First-principles data

| compound | space group | system | experiment | method | remark | result |
|---|---|---|---|---|---|---|
| K2PtC4N4 | P2_1/c | - | - | DFT-HSE06 | - | theoretical lowest direct bandgap 5.14 eV; theoretical electronic band gap E_g with SOC included 4.82 eV; mass density 2.67 g cm⁻³; decomposition energy ΔE_d (compound minus competing phases) -11 meV atom⁻¹ |
| Na4CoO4 | P212121 | - | - | DFT-r2SCAN | - | mean atomic volume 12.7 Å³ per atom |
| rock-salt SrS | Fm-3m | +3.6% biaxial strain in the (001) plane, other dimensions held | - | DFT (LDA) | doubtful | average electron effective mass 0.42 mₑ |
| BeCo2Si | Fm-3m | - | - | DFT-PBEsol | - | mass density 6.89 g cm⁻³; DOS at E_F 0.34 per eV per atom |
| EuWO4 | I41/a | - | - | DFT-r2SCAN | - | mass density 7.82 g cm⁻³; decomposition energy ΔE_d (compound minus competing phases) -103 meV atom⁻¹; atomisation energy per atom 6.45 eV atom⁻¹ |
| ZnLiBO3 | P-1 | - | - | DFT-HSE06 | - | theoretical energy gap 5.75 eV |
| defect chalcopyrite Ga2ZnS4 | I-4 | - | - | DFT-PBE | - | theoretical lowest direct bandgap 2.24 eV |
| NaAgAs2S4 | P1 | - | - | DFT-HSE06 | - | theoretical energy gap 1.50 eV |
| Li5Ba | P6/mmm | - | - | DFT-r2SCAN | - | density of states within about 0.2 eV of the Fermi energy 0.796 states/eV per atom; shear modulus (VRH average) 4.38 GPa; Young's modulus E in the Hill approximation 11.70 GPa; elastic stiffness c11 17.15 GPa; elastic stiffness c12 8.64 GPa; elastic stiffness c13 9.89 GPa |
| epsilon-VO5P | Cc | - | VO5P (Pnma): volume = 11.87 Å³/atom (diffraction) | r²SCAN+rVV10 | - | mean atomic volume 11.3 Å³ per atom |
| Ga2Au | Fm-3m | uniaxial strain ε = -2.4% along [001] | - | CHGNet 0.3.0 (machine-learned potential) | - | E_strain 0.186 meV atom⁻¹; uniaxial stress σ (positive in tension) 0.000 GPa |
| AlGaCuIr | Cmme | - | - | DFT-r2SCAN | - | mass density 10.93 g cm⁻³; decomposition energy ΔE_d (compound minus competing phases) 14 meV atom⁻¹; atomisation energy per atom 4.92 eV atom⁻¹; DOS at E_F 0.09 per eV per atom |
| CaCs2Te2 | Ibam | - | - | DFT-r2SCAN | - | ΔE_f -1.50 eV atom⁻¹ |
| BeAc2O4 | C2/m | - | - | DFT-HSE06 | - | theoretical lowest direct bandgap 5.24 eV; mass density 8.89 g cm⁻³; decomposition energy ΔE_d (compound minus competing phases) 106 meV atom⁻¹ |
| CuAl | R-3m | - | - | DFT-PBE | - | lattice parameter a 2.789 Å; length of lattice vector c 12.37 Å |
| HfPbO3 | Amm2 | - | HfPbO3 (Pbam): volume = 14.12 Å³/atom (diffraction) | DFT-HSE06 | - | mean atomic volume 14.2 Å³ per atom |
| antifluorite Na2O | - | uniaxial strain ε = -1% along [001] | - | PET-OMAD-S (machine-learned potential) | - | average κ_L at 300 K 7.070 W/m·K; in-plane (⊥ c) lattice thermal conductivity at 300 K 7.080 W/m·K; κ_ph ∥ c at 300 K 7.048 W/m·K; directionally averaged lattice thermal conductivity at 300 K without isotope scattering 7.071 W/m·K |
| cristobalite-type BPO4 | I-4 | - | - | DFT-PBEsol | - | theoretical energy gap 7.34 eV |
| In2Sr | P6_3/mmc | - | - | DFT (LDA) | - | mean atomic volume 27.5 Å³ per atom |
| LaCuZnAsP | P3m1 | - | - | r²SCAN, of the electrons alone, at long wavelengths | - | refractive index (RI) 4.010; double refraction 0.144 |
| ZrHf3N4 | P-6m2 | - | - | DFT-r2SCAN | - | net spin moment 0.00 μB/atom |
| fluorite-type SrCl2 | Fm-3m | - | - | r²SCAN+rVV10 | - | E_ST(h⁺) 0.86 eV; hole polaron level depth (ε_pol − E_VBM) 2.83 eV; hole polaron hopping barrier 0.12 eV |
| Ga2Ni | P-3m1 | - | - | MACE-MPA-0 (machine-learned potential) | without LO-TO splitting | top zone-centre optical mode 205 cm-1 |
| D019 AlNi3 | - | - | AlNi3 (L12, Pm-3m): saturation moment per atom = 0.0575 μB; AlNi3 (cubic Cu3Au type (L1_2), Pm-3m): ordered moment = 0.075 μB (for Ni, magnetisation) | DFT-r2SCAN | the magnetic order is undecided | maximum magnetic moment on an individual atom 0.38 Bohr magnetons; saturation magnetic polarisation J_s 0.00 T; absolute spin polarisation at the Fermi level 0.0 %; magnetic energy difference ΔE = E_other − E_FM (lowest-energy other order) -0.5 meV per magnetic atom |
| AlLiF4 | Cmc2_1 | - | - | DFT-r2SCAN | - | mean atomic volume 11.1 Å³ per atom |
| rhombohedral GeTe | - | - | GeTe (Fm-3m): volume = 27.16 Å³/atom (diffraction) | rSCAN | - | mean atomic volume 27.9 Å³ per atom |
| HfCaS3 | Cmcm | - | - | DFT-r2SCAN | - | optical dielectric constant calculated with r2SCAN 7.30 |
| PdBrF | P3m1 | - | - | rev-vdW-DF2 | - | exfoliation energy 19.3 meV/Å² |
| TiLuN2 | R-3m | - | - | DFT-r2SCAN | - | ΔE_f -1.93 eV atom⁻¹ |
| FeLi2Te2 | Ibam | double counting: following, kelvin: 600 | - | PBEsol+DMFT at 600 K, paramagnetic | - | PM-phase electronic gap within DMFT 0.5 eV; largest long-lived local moment of the paramagnet along a single axis from dynamical mean-field theory 3.7 Bohr magnetons; max. local √⟨m_z²⟩ (DMFT) 3.76 Bohr magnetons |
| ZrBeB | P-6m2 | - | - | DFT-r2SCAN | - | mass density 5.23 g cm⁻³; atomisation energy per atom 5.86 eV atom⁻¹; DOS at E_F 0.35 per eV per atom |
| δ-AuSn | P63/mmc | - | density = 11.6 g/cm³ (NiAs type) | DFT-PBE | - | mass density 10.97 g cm⁻³; decomposition energy ΔE_d (compound minus competing phases) -63 meV atom⁻¹; atomisation energy per atom 3.29 eV atom⁻¹; DOS at E_F 0.34 per eV per atom |